compound	symmetry	case	functional	remark	result	experiment
Cs3Te2Se2	P-1	(110) slab, 13.1-Å-thick slab	DFT-PBEsol	-	work function 3.58 eV	-
CeCaNa2F8	I-4m2	-	DFT-r2SCAN	-	spacing of the two lowest CBs 0.00 eV; effective mass (holes) 3.5 m_e; m*_DOS,h 3.7 m_e; NV (300 K) 1.8e+20 cm⁻³; ΔE(VB1–VB2) 0.06 eV	-
Pd2B/GaP(001) Schottky junction	-	-	r2SCAN with HSE06 band edges	this method failed its lab check	electron injection barrier 1.28 eV; hole injection barrier 0.95 eV	-
VMo4ZrN6	R3	-	optB86b-vdW	doubtful: it includes the strain energy of another functional's geometry	formation energy from the elements -0.80 eV per atom	-
Pd7ScAs2	I4/mmm	-	DFT-r2SCAN	-	ε″ (interband, 3 eV) 11; ε″ (interband, 5 eV) 7.4	-
NiLiRb5Si2O8	C2/c	-	r2SCAN+U	-	absolute value of eQV_zz/h at the nickel nucleus 93.1 MHz; highest ν_NQR(Ni) 46.5 MHz; main component Vzz of the EFG tensor at Si 2.62 ×10²¹ V/m²; asymmetry parameter η of the Si EFG tensor 0.28	-
K2VBr2F4	Fmmm	-	r2SCAN+U	-	1D u_rms(K) at 0 K 0.066 Å; 1D u_rms(V) at 0 K 0.048 Å; 1D u_rms(Br) at 0 K 0.055 Å; 1D u_rms(F) at 0 K 0.078 Å	-
CrW4Nb5	P4/mmm	-	DFT-PBEsol	-	average volume per atom 16.1 Å³ per atom	-
ZrPd3Te2Se6	P1	-	PET-OMAD-S (machine-learned potential)	-	formation energy from the elements -0.50 eV per atom	-
monoclinic MoTe2(001)/L12 ScRh3(110)	-	-	r2SCAN+rVV10	-	ideal work of separation (W_sep) 1.90 J/m²; d_min (film–substrate) 2.50 Å; Φ(MoTe2) − Φ(ScRh3) 0.137 eV	-
EuFrPS4	P2_1/m	-	r2SCAN+rVV10	-	main component Vzz of the EFG tensor at Fr 15.0 ×10²¹ V/m²; asymmetry parameter η of the Fr EFG tensor 0.67; main component Vzz of the EFG tensor at Eu -8.91 ×10²¹ V/m²; asymmetry parameter η of the Eu EFG tensor 0.54; absolute value of eQV_zz/h at the europium nucleus 195 MHz; highest ν_NQR(Eu) 55.5 MHz	-
Tc3Sb on amorphous HfO2	-	-	r2SCAN with HSE06 band edges	a learned potential made the glass; doubtful	hole injection barrier 3.467 eV	-
NbRh5Ge	P4/mmm	-	DFT-r2SCAN	-	elastic tensor component C11 369 GPa; elastic tensor component C12 160 GPa; elastic tensor component C13 182 GPa; elastic tensor component C33 312 GPa; elastic tensor component C44 127 GPa; elastic tensor component C66 153 GPa	-
GdCaNa2F8	I-4m2	-	DFT-HSE06	-	theoretical bandgap energy 0.00 eV	-
Bi2Au5Sb2	C2/m	-	r2SCAN+rVV10	-	L* value 87; color coordinate a* 0.00; CIE 1976 b* coordinate 4; C* value in CIELAB color space 4	-
K3LiS2	P-4m2	-	DFT-r2SCAN	-	average volume per atom 29.9 Å³ per atom	-
PrGaO3	Pnma	at 600 K	DFT-r2SCAN	-	50% thermal conductivity accumulation frequency 64 cm-1; 90% thermal conductivity accumulation frequency 346 cm-1	-
FeCuC5N6O	I4mm	+1.2% biaxial strain in the (001) plane	SevenNet-l3i5+D3(BJ) (machine-learned potential)	doubtful: it relaxed to a cell whose proportions differ from the given one's by over 8%	softest optical mode frequency at q = 0 (negative if unstable) 55.47 cm-1	-
Al5Mn2Nb	I4/mmm	-	DFT-r2SCAN	-	absolute value of eQV_zz/h at the manganese nucleus 32.9 MHz; highest ν_NQR(Mn) 9.87 MHz	-
NiAs-type scandium monotelluride	P6_3/mmc	+2% equibiaxial strain in (11-20)	MACE-MPA-0 (machine-learned potential)	-	softest optical mode frequency at q = 0 (negative if unstable) 102.8 cm-1	-
Ba2NiWO6	Fm-3m	-	DFT-HSE06	-	frequency of the highest optical mode at Γ calculated with the HSE06 hybrid functional, neglecting LO–TO splitting 833 cm-1; band strength A of the most intense infrared absorption with the HSE06 hybrid functional 4943 km/mol per formula unit; total IR intensity per unit volume (HSE06) 79.45 km/mol per Å³; fraction of the total IR intensity in the strongest line (HSE06) 47 %; frequency ω of the mode with the highest IR intensity at the HSE06 level 320 cm-1	highest zone-centre phonon = 816 cm⁻¹ (powder, Raman)
ZnPd2Sr2	Immm	-	DFT-r2SCAN	-	4d orbital population per Pd atom (occupied states) 9.7; mean energy of the filled palladium 4d states measured from the Fermi level -2.95 eV; 3d orbital population per Zn atom (occupied states) 10; mean energy of the filled zinc 3d states measured from the Fermi level -7.32 eV	-
W2Gd2O9	P-1	absolute temperature 300 K	DFT-r2SCAN	-	phonon thermal conductivity in the a direction inside one 100 nm grain 2.1 W/(m·K); κL along b in a single 100 nm grain 1.9 W/(m·K); intragrain lattice thermal conductivity along c for a grain size of 100 nm 1.8 W/(m·K)	-
ZrSe2S	P2_1/m	-	r2SCAN+rVV10	-	absolute value of eQV_zz/h at the sulfur nucleus 34.7 MHz; highest ν_NQR(S) 17.4 MHz	-
Zn5Ag2Ru	I4/mmm	-	DFT-r2SCAN	-	unscreened Drude ħω_p 4.74 eV; lowest bare plasma energy over all polarisations 4.05 eV; lowest plasmon energy ħω_pl 12.45 eV; opaque-surface solar absorptance α_sol 41 %; visible light transmittance of a 10 nm film 27 %; bandwidth of hyperbolic dispersion 0.00 eV	-
Pt3Sc7	P6_3mc	-	DFT-r2SCAN	-	average volume per atom 21.6 Å³ per atom	-
GaAuLa2Te5	Cmc2_1	-	r2SCAN+rVV10	-	occupied Ga 4s band centre relative to the VBM -6.84 eV; 4p orbital population per Ga atom (occupied states) 1.9; 5s orbital population per Te atom (occupied states) 1.7; occupied Te 5s band centre relative to the VBM -11.10 eV; 5p orbital population per Te atom (occupied states) 4.4; occupied Te 5p band centre relative to the VBM -2.49 eV	-
AuRb4I2Cl	P2/m	-	r2SCAN+rVV10 shifted to the HSE06 gap	-	refractive index n (λ → ∞) 1.78; electronic contribution to the dielectric constant 3.18; n(589 nm) 1.85; long-wavelength Δn 0.011; birefringence value (Δn) at λ = 589 nm 0.015; νd 16	-
FeAgRb2Cl6	Fm-3m	-	r2SCAN+U+rVV10 shifted to the HSE06 gap	-	direct optical absorption coefficient α at λ = 589 nm 0.00 per μm; ideal solar cell efficiency for a 0.5 μm thick absorber with direct absorption only 10.7 %	-
ZnPdPt	I4mm	-	HISS	-	average volume per atom 14.3 Å³ per atom	-
ZnCuAgSiTe4	I-4	hole transport	r2SCAN + SOC	The undoped crystal's own electrons and holes change the coefficient by 10 μV/K or more up to 10¹⁹ per cm³ at 600 K and up to 10¹⁹ at 900 K, and the second set's often at heavier doping and lower temperature too. Those values, of which some even have their sign reversed, hang on the gap, and on giving electrons and holes the same relaxation time. r2SCAN usually makes a gap too narrow. HSE06 gives these bands a gap of 0.79 eV	absolute Seebeck coefficient S(T = 600 K) at doping level N = 1e+18 cm⁻³ 73 μV/K; absolute Seebeck coefficient S(T = 600 K) at doping level N = 1e+19 cm⁻³ 321 μV/K; absolute Seebeck coefficient S(T = 600 K) at doping level N = 1e+20 cm⁻³ 176 μV/K; absolute Seebeck coefficient S(T = 600 K) at doping level N = 1e+21 cm⁻³ 78 μV/K	-
SrB2ZrS3O3	P1	-	r2SCAN+rVV10	doubtful	hole effective mass (harmonic mean over directions) 3.218 m_e	-